Simulation summary

## K2DyPuO6 [Fm-3m]
DFT (r2SCAN) results
formation energy: -2.7 eV per atom

## zinc-blende gallium bismuthide
r2SCAN+D4 results
formation energy: 0.0 eV per atom

## Cu2InNi [P4/mmm, No. 123]
DFT (r2SCAN) results
formation energy: 0.0 eV per atom

## AgPd2Zn [Fm-3m, No. 225], initial space group: Fm-3m
rMS-RPBEl results
formation energy: -0.3 eV per atom

## LuN2Sc [R-3m, No. 166]
DFT (r2SCAN) results
formation energy: -2.1 eV per atom

## C23H16 [P2_1, No. 4]
r2SCAN+rVV10 results
formation energy: 0.0 eV per atom

## CuFeO5Rh2 [P-6m2, No. 187]
r2SCAN+U results
formation energy: -1.1 eV per atom

## Y3GeSe2 [P-3m1]
DFT (r2SCAN) results
formation energy: -1.8 eV per atom

## SeSiTe [I2_12_12_1, No. 24]
r2SCAN+rVV10 results
formation energy: -0.3 eV per atom

## BaBi4CaMg4 [Cmmm, No. 65]
DFT (r2SCAN) results
formation energy: -0.6 eV per atom

## InMn2Sn [I4mm, No. 107]
DFT (r2SCAN) results
formation energy: 0.0 eV per atom

## Ir4NiRh4 [I4/mmm, No. 139]
DFT (r2SCAN) results
formation energy: 0.0 eV per atom

## CrHO8Se3 [P2_1/c, No. 14]
r2SCAN+U results
formation energy: -1.2 eV per atom

## Al2Rh [Fm-3m, No. 225]
hybrid DFT (HSE06) results
remark: doubtful: it includes the strain energy of another functional's geometry
formation energy: -0.8 eV per atom

## RbCaUI6 [P-31c]
r2SCAN+U results
formation energy: -1.6 eV per atom

## hexagonal molybdenum disilicide
AM05 results
formation energy: -0.6 eV per atom
experiment: MoSi2 (I4/mmm): formation enthalpy -132 kJ/mol (298 K, Knudsen effusion)